Simulation summary

Crystal & Space group & System & Functional & Remark & Result & experimental value \\
\hline
Hf2Ni2Ag & P4/mbm & - & DFT (r2SCAN) & - & Fermi-level DOS projected onto Hf 5d orbitals (per eV per Hf atom) 0.85; Fermi-level DOS projected onto Ni 3d orbitals (per eV per Ni atom) 0.32; Fermi-level DOS projected onto Ag 4d orbitals (per eV per Ag atom) 0.081 & - \\
GeO$_{8}$P$_{2}$Sr & C2/m & +1% [010] uniaxial strain & MACE-MPA-0+D3(BJ) (machine-learned potential) & - & strain energy 0.802 meV/atom; σ (uniaxial, tension positive) 2.067 GPa & - \\
intermetallic Zr$_{6}$PdAl & I4/mmm & - & DFT (r2SCAN) & - & intensity reflection coefficient at 450 nm 51 %; intensity reflection coefficient at 550 nm 62 %; intensity reflection coefficient at 633 nm 61 %; intensity reflection coefficient at 650 nm 61 % & - \\
Ba$_{2}$SrCu$_{3}$F$_{14}$ (barium strontium copper fluoride) & C2/c & - & hybrid DFT (HSE06) & - & calculated direct band gap 1.97 eV & - \\
MgTa2O6 & P42/mnm & interstitial H, in the growth that favours it most & r²SCAN with HSE06 band edges & - & defect formation enthalpy with the Fermi energy at midgap 0.19 eV & - \\
ordered Mg$_{0.125}$Cd$_{0.5}$Zn$_{0.375}$O & P3m1 & neutral V$_\text{Zn}$ defect (site 2 of 3), 48-atom cell, chemical potentials of the pure elements & DFT (r2SCAN) & - & E$_{form}$ 5.57 eV & - \\
SrW$_{2}$O$_{6}$ (strontium tungsten oxide) & C2/m & - & r²SCAN+U & - & electron effective mass m$_{n}$* (density of states) 5.2 m_e; N$_{C}$ (300 K) 3e+20 per cm³; separation between the lowest conduction band and the next one of the same spin 0.37 eV; separation between E$_{c}$↑ and E$_{c}$↓ 0.64 eV; hole effective mass 4.5 m_e; effective hole mass for density of states calculations 5.3 m_e & - \\
TbCrO3 & Pnma & - & r²SCAN+U & - & Tb RMS displacement per axis at 298 K 0.062 Å; Cr RMS displacement per axis at 298 K 0.052 Å; O RMS displacement per axis at 298 K 0.070 Å & - \\
AgKSe$_{4}$TaTl & I222 & - & PET-OMAD-S+D3(BJ) (machine-learned potential) & - & formation energy from the elements -0.60 eV atom⁻¹ & - \\
Ti2Cu3 & C2/m & - & rev-vdW-DF2 & doubtful: it includes the strain energy of another functional's geometry & formation energy from the elements -0.05 eV atom⁻¹ & Ti2Cu3 (P4/nmm): formation enthalpy = -46.8 kJ/mol (calorimetry) \\
olivine-type Ca$_{2}$S$_{4}$Si & - & H$_\text{i}$ defect & DD-RSH-CAM & - & (-/+) transition level above the valence band 3.07 eV; (-/+) transition level below the conduction band 2.22 eV & - \\
intermetallic Pt$_{8}$Ag & I4/mmm & - & MVS & - & DOS near E$_{F}$ (about ±0.2 eV) 1.012 states/eV per atom & - \\